Calculated properties

* rhombohedral BrCsF2 (R-3m), (0001)-plane biaxial strain: +0.75%: HSE06+BSE exciton binding energy (lowest direct state) 3.106 eV, spectral position of the lowest-energy bright exciton 3.570 eV
* alpha-CO (P213): HSE06+BSE exciton binding energy (lowest direct state) 5.155 eV, spectral position of the lowest-energy bright exciton 2.953 eV, BSE refractive index at 589 nm 1.551 [measured: CO (P213): refractive index 1.3 (film, at 632.8 nm, 20 K, laser interferometry)]